Computed values

| crystal | space group | system | functional | remark | result | measured |
|---|---|---|---|---|---|---|
| magnesium chromium oxide Mg$_{2}$Cr$_{3}$O$_{8}$ | P$\bar{1}$ | - | r2SCAN+U | - | magnetic moment per atom 0.46 μB per atom | - |
| O$_{8}$SiSn$_{6}$ | F$\bar{4}$3m | vacant oxygen site, at (0.9, 0.9, 0.9) on a 16e lattice site | r2SCAN with HSE06 band edges | further charges may be stable; The perfect crystal gains by a distortion that a defect or a carrier set off in another calculation, so it is probably unstable at 0 K, and these numbers are for the undistorted form | number of singly occupied orbitals in the +2 charge state 0.00; number of singly occupied orbitals in the +1 charge state 1; number of singly occupied orbitals in the 0 charge state 0.00; number of singly occupied orbitals in the -2 charge state 0.00 | - |
| La7GeBi2N2 | I4/mmm | - | r2SCAN+rVV10 | - | ε$_{2}$ at 0.5 eV excluding the intraband (Drude) term 40; ε$_{2}$ at 0.75 eV excluding the intraband (Drude) term 23; ε$_{2}$ at 1 eV excluding the intraband (Drude) term 18; ε$_{2}$ at 1.25 eV excluding the intraband (Drude) term 11; ε$_{2}$ at 1.5 eV excluding the intraband (Drude) term 9.1; ε$_{2}$ at 2 eV excluding the intraband (Drude) term 9.7 | - |
| Br$_{4}$FFr$_{5}$ | I4 | - | r2SCAN+rVV10 | - | V/N 45.2 Å^3/atom | - |
| CuH$_{2}$C$_{10}$O$_{4}$F$_{12}$ | P$\bar{1}$ | - | r2SCAN+rVV10 | - | stiffness coefficient c$_{44}$ 4.8 GPa; stiffness coefficient c$_{55}$ 8.1 GPa; stiffness coefficient c$_{66}$ 11.7 GPa; stiffness coefficient c$_{14}$ 0.0 GPa; stiffness coefficient c$_{15}$ 1.3 GPa; stiffness coefficient c$_{16}$ -3.2 GPa | - |
| GdPt | Pnma | - | DFT (PBE) | - | V/N 23.0 Å^3/atom | volume = 22.25 Å³/atom (diffraction) |
| calcium lanthanum germanide Ca$_{2}$La$_{3}$Ge$_{5}$ | P2$_{1}$/c | - | r2SCAN meta-GGA | - | V/N 26.4 Å^3/atom | - |
| barium titanium oxide Ba$_{3}$Ti$_{4}$O$_{9}$ | C2 | - | r2SCAN+U | - | calculated band gap 0.90 eV | - |
| strontium yttrium sulfide SrY$_{2}$S$_{4}$ | Cmcm | - | r2SCAN+rVV10 shifted to the HSE06 gap | - | calculated absorption onset relative to the band gap 0.64 eV; E$_{onset}$ (direct absorption, α = 10/μm) 3.68 eV; direct contribution to the absorption coefficient at 589 nm 0.00 per μm; maximum theoretical PV efficiency for a 0.5-micrometer-thick absorber (direct absorption only) 5.3 % | - |
| Ni5GaAl4 | P4/mmm | - | r2SCAN meta-GGA | - | n(Al 3p) per atom summed over filled states 2.4; normalized first moment of the occupied Al 3p projected density of states about E$_{F}$ -4.61 eV | - |
| calcium silver germanide CaAgGe | Pnma | - | r2SCAN meta-GGA | metallic, and in good metals electrons carry most of the heat | K/μ 1.73; P-wave velocity V$_{P}$ 4.42 km s⁻¹; transverse speed of sound 2.53 km s⁻¹; mean sound speed 2.81 km s⁻¹; Debye temp. 301 K; glass limit of κ$_{lat}$ 0.68 W m-1 K-1 | - |
| intermetallic Co$_{2}$Ru$_{2}$Ir$_{5}$ | P$\bar{1}$ | - | r2SCAN meta-GGA | - | shear modulus 189 GPa; Young's modulus 472 GPa; Poisson's ratio σ 0.25; volumetric mass density 17.7 g cm⁻³; bulk modulus of elasticity 314 GPa; universal anisotropy index (5G_V/G$_{R}$ + K$_{V}$/K$_{R}$ − 6) 0.35 | - |